barium platinate (BaPtO3) in C2/m was studied in r²SCAN, where its elastic stiffness constant C46 equals 4.4 GPa. Ba2 Co1 H6 O6 in P21/c was studied in r2SCAN+U (remark: without LO-TO splitting), where its ω_max(Γ) equals 3711 1/cm. Within r²SCAN, the Ta-Rh-Pt compound Ta3RhPt2 in P4/mmm is found to have a 5d-projected electron count per Ta site in the occupied bands of 4.0, a centre of gravity of the occupied Ta 5d states with respect to the Fermi energy of -2.69 eV, a 4d-projected electron count per Rh site in the occupied bands of 8.2, a centre of gravity of the occupied Rh 4d states with respect to the Fermi energy of -3.18 eV, a 5d-projected electron count per Pt site in the occupied bands of 8.8 and a centre of gravity of the occupied Pt 5d states with respect to the Fermi energy of -4.37 eV. Cu2 Gd1 La1 O2 S2 in P4mm was studied in r2SCAN shifted to the HSE06 gap, where its direct absorption edge (α = 1 μm⁻¹) equals 2.82 eV, its calculated onset energy in excess of the band gap E_g equals 0.06 eV, its direct absorption edge (α = 10 μm⁻¹) equals 3.39 eV, its optical absorption coefficient for vertical transitions at a wavelength of 589 nm equals 0.00 per μm and its ideal solar conversion efficiency of a 0.5 micron thick PV cell without phonon-assisted absorption equals 6.9 %. the silver chromium sulfide AgCr2S4 in C2/m was studied in r²SCAN (remark: elastically unstable), where its elastic stiffness constant C44 equals 34.2 GPa, its elastic stiffness constant C55 equals 25.0 GPa, its elastic stiffness constant C66 equals 2.4 GPa, its elastic stiffness constant C15 equals 1.4 GPa, its elastic stiffness constant C25 equals 8.4 GPa and its elastic stiffness constant C35 equals -9.8 GPa. the yttrium tantalum palladium sulfide Y2TaPdS6 in R-3m was studied in r2SCAN+rVV10 (remark: the magnetic order is undecided), where its magnetic moment equals 0.10 μ_B/atom. Hf2 S5 Sn1 Te1 in P3m1 (+4.5% biaxial strain in the (0001) plane) was studied in r2SCAN+D3(BJ), where its lattice parameter a equals 3.849 Å, its unit-cell parameter c equals 17.72 Å, its calculated density equals 5.578 g/cm^3, its mean distance to the closest neighbouring atom equals 2.624 Å, its shortest bond length from S to its first coordination sphere equals 2.546 Å and its largest S–ligand distance in the first coordination shell equals 2.625 Å. Within r²SCAN, the potassium sodium vanadium oxide KNaV2O6 in C2/c (at 300 K) is found to have a median speed of the phonons responsible for heat conduction along the easiest heat-flow direction of 2.2 km s⁻¹ and a median lifetime of heat-carrying phonons along the direction of highest thermal conductivity of 1.1 ps. the tungsten molybdenum cobalt boride W2MoCoB3 in Cmcm was studied in r²SCAN, where its ε′(633 nm) equals 0.85 and its Im(ε) at 633 nm equals 29. Within HSE06+SOC, InAs/Al0.4375Ga0.5625Sb on GaSb(001) is found to have a conduction-band offset (Al0.4375Ga0.5625Sb minus InAs) of 1.258 eV, a valence-band offset (InAs minus Al0.4375Ga0.5625Sb) of -0.401 eV, a calculated energy gap of InAs of 0.263 eV and a calculated energy gap of Al0.4375Ga0.5625Sb of 1.120 eV. Within r2SCAN+rVV10, F1 O1 P1 in Pna21 is found to have an electron effective mass m* of 1.10 m_e. Ti-site Y (Y_Ti) in titanium trisulphide (TiS3) in P21/m (1 in 8) was studied in HSE06+D3(BJ), where its calculated largest E_g near the Fermi energy equals 1.167 eV and its calculated HOMO-LUMO gap equals 0.000 eV. In experiments on undoped TiS3 (P21/m), the band gap is 1.0 eV. the Li-Ga compound Li2Ga7 in Cm was studied in r2SCAN shifted to the HSE06 gap, where its 589 nm refractive index for polarization 17° off the c-axis equals 5.68, its b-axis refractive index at 589 nm equals 5.76 and its principal refractive index at 589 nm (42° from a) equals 6.07. the rubidium barium zinc sulfide Rb2BaZn2S4 in C2/m was studied in GGA-PBEsol, where its polycrystalline shear modulus in the Voigt-Reuss-Hill approximation equals 14.32 GPa, its Hill-averaged Young's modulus equals 35.47 GPa, its Poisson's ratio (Hill) equals 0.238, its longitudinal sound velocity v_l (polycrystalline) equals 3.349 km s⁻¹ and its polycrystalline shear wave velocity equals 1.963 km s⁻¹. S-site As (As_S) (site 5 of 7) in Hf1 S7 Se1 Sn3 in Cm (1 in 14) was studied in HSE06+D3(BJ), where its calculated largest E_g near the Fermi energy equals 0.661 eV, its calculated HOMO-LUMO gap equals 0.661 eV, its total spin magnetic moment of the cell equals 1 μB and its largest atomic spin magnetic moment equals 0.467 μB. the gadolinium chromium chloride GdCrCl6 in C2 was studied in r2SCAN+U+rVV10 shifted to the HSE06 gap, where its direct absorption edge (α = 1 μm⁻¹) equals 4.28 eV, its calculated onset energy in excess of the band gap E_g equals 0.26 eV, its direct absorption edge (α = 10 μm⁻¹) equals 4.72 eV, its optical absorption coefficient for vertical transitions at a wavelength of 589 nm equals 0.00 per μm and its ideal solar conversion efficiency of a 0.5 micron thick PV cell without phonon-assisted absorption equals 0.0 %.